alpha-MnF₄
functional: r2SCAN+U
energy separation to the next valence band of the same spin: 0.00 eV

AlB2-type MgB₂
functional: r2SCAN meta-GGA
shear elastic modulus: 128 GPa
tensile modulus: 300 GPa
experiment: shear modulus = 115.3 GPa (ceramic, resonant ultrasound spectroscopy), Young's modulus = 272.5 GPa (ceramic, resonant ultrasound spectroscopy)

M-YTaO₄ (#15), Ta vacancy (V_{Ta})
functional: r2SCAN with HSE06 band edges
remark: further charges may be stable
zero-phonon line energy E_ZPL for capture of an electron by the defect with charge -1: 3.08 eV
dFC (electron capture, initial charge state -1): 1.22 eV
emission peak energy for radiative electron capture in charge state -1: 1.87 eV
free-to-bound emission linewidth at 300 K (electron capture in charge state -1): 0.85 eV

LaV₂Fe₉ (#166)
functional: r2SCAN meta-GGA
B0: 126 GPa

CaAg₅In (#119)
functional: DFT-LDA
V/N: 18.8 A^3/atom

Sr₂CaSnS₄ (#10)
functional: r2SCAN+SOC
spin splitting of the valence band: 0.00 meV
valence-band linear Rashba/Dresselhaus spin-splitting coefficient: 0.00 eV Å
conduction-band spin splitting: 0.00 meV
CB spin-splitting coefficient α: 0.00 eV Å

C₁₂H₁₂CuN₁₀O₂ (#14)
functional: r2SCAN+rVV10
nearest-neighbour O–H distance: 0.98 Å
nearest-neighbour C–H distance: 1.08 Å
first-neighbor distance r(N–N): 1.31 Å
nearest-neighbour C–N distance: 1.33 Å
nearest-neighbour Cu–N distance: 2.00 Å

Th₄GeTe₄ (#12)
functional: r2SCAN+rVV10
Th 6d PDOS at EF (states/eV/Th atom): 0.59
Th 5f PDOS at EF (states/eV/Th atom): 0.24
Ge 4s PDOS at EF (states/eV/Ge atom): 0.002
Ge 4p PDOS at EF (states/eV/Ge atom): 0.054
Te 5s PDOS at EF (states/eV/Te atom): 0.003
Te 5p PDOS at EF (states/eV/Te atom): 0.062

Mg₄GaSn₂ (#139)
functional: r2SCAN meta-GGA
V/N: 23.5 A^3/atom

MgPd₄Sn (#12)
functional: r2SCAN meta-GGA
electronic DOS at the Fermi energy: 0.37 per eV per atom

Sr₂Au₃Al₄Sb (#115)
functional: r2SCAN meta-GGA
imaginary part of the interband dielectric function at 3 eV: 14
imaginary part of the interband dielectric function at 5 eV: 4.6

Ca3Fe2O5Cl2 (I4/mmm)
functional: r2SCAN+U+rVV10
E_f: -2.52 eV per atom

Li₂PbUO₆ (#146)
functional: r2SCAN meta-GGA
occupation n_6s per Pb atom: 1.0
centre of gravity of the occupied Pb 6s states with respect to the top of the valence band: -6.83 eV
occupation n_6p per Pb atom: 0.9
centre of gravity of the occupied Pb 6p states with respect to the top of the valence band: -3.58 eV
occupation n_6d per U atom: 1.7
centre of gravity of the occupied U 6d states with respect to the top of the valence band: -3.17 eV

Ga₂CrSbO₈ (#65), T = 300 K
functional: r2SCAN+U
lattice thermal conductivity (κl) along [100]: 14 W m-1 K-1
phonon thermal conductivity along b: 8.8 W m-1 K-1
lattice thermal conductivity κl in the c direction: 16 W m-1 K-1

LaScMoO₆ (#149)
functional: r2SCAN meta-GGA
refractive index for light polarized perpendicular to the c axis: 2.230
refractive index for light polarized along the c axis: 2.079

Zr₄Ti₂C₃S₃ (#15)
functional: r2SCAN meta-GGA
calculated bandgap energy: 0.00 eV